First-principles data

formula; space group; system; experiment; method; remark; ε(0)
ordered Sc0.25In0.25Al0.5N; No. 82; -3% equibiaxial strain in (001), other strain components zero; -; DFT-PBEsol; -; 10.1
ZnSiO3; No. 167; -; -; DFT-PBEsol; -; 28.6
YAl2AsSe6; P1; -; -; r2SCAN+rVV10; -; 13.0
PbTa2O6; P-31m; -; PbTa2O6 (orthorhombic): static permittivity 300 (ceramic, 298 K, small-signal, approximate); DFT-PBEsol; -; 33.4
Na3SbS4; I-43m; -; -; DFT-PBEsol; -; 13.9
SiO2; No. 119; -; SiO2 (amorphous, fused quartz): static permittivity 3.9 (at 1 MHz); r2SCAN+rVV10; -; 3.6
SnMg2As2; No. 164; -; -; DFT-HSE06; -; 159.8
LaNaO2; No. 141; -; -; DFT-r2SCAN; -; 19.5
CuLu3SiS7; No. 173; -; -; DFT-r2SCAN; -; 15.1
SrC2; No. 139; keeping the CaC2 lattice; -; DFT-PBE; -; 8.6
B3N2P; No. 119; -; -; DFT-PBE; -; 9.3
cubic BAs; F-43m; -; -; DFT-PBEsol; -; 10.0
Na2Sr2Ti4VSi2O20P; No. 5; -; -; DFT-r2SCAN; -; 48.5
B1 SrTe; -; uniaxial strain ∥ [001]: +1.2%; -; DFT-PBE; -; 12.1
MgCdZnTe3; P3m1; -0.5% biaxial strain in the (0001) plane; -; DFT-PBE; doubtful; 10.7
gamma-CuI; F-43m; -; static permittivity 6.5 (experimental value quoted from Hanson et al.); DFT-PBEsol; doubtful; 7.7
Cs2AgInCl6 double perovskite; Fm-3m; at 1.5 GPa; -; DFT-PBE; doubtful; 9.4
SD-Li2PNO2; -; (010) biaxial strain, ε = +2%; -; DFT-r2SCAN; -; 6.6
ordered CsK0.5Rb0.5S3; No. 8; -; -; DFT-PBEsol; -; 7.5
CaLiAs; No. 194; -; -; r2SCAN+rVV10; -; 33.4
PtZrGe; No. 216; -; -; DFT-PBE; -; 21.5
CaPO3F; C2/m; -; -; DFT-r2SCAN; -; 6.5
LiSbPoO6; P312; -; -; DFT-r2SCAN; -; 15.0
LiNaSO4; No. 1; -; -; DFT-r2SCAN; -; 6.9